DFT results

Measurements on unstrained MgAg (Pm-3m) find a volume of 16.85 Å³/atom (diffraction). B2 MgAg [Pm-3m] (+2.4% biaxial strain in the (110) plane) was studied in DFT-r2SCAN, where its volume equals 18.6 Å³ per atom. ZrWC2 [P-6m2] was studied in DFT-r2SCAN, where its formation energy equals -0.49 eV per atom.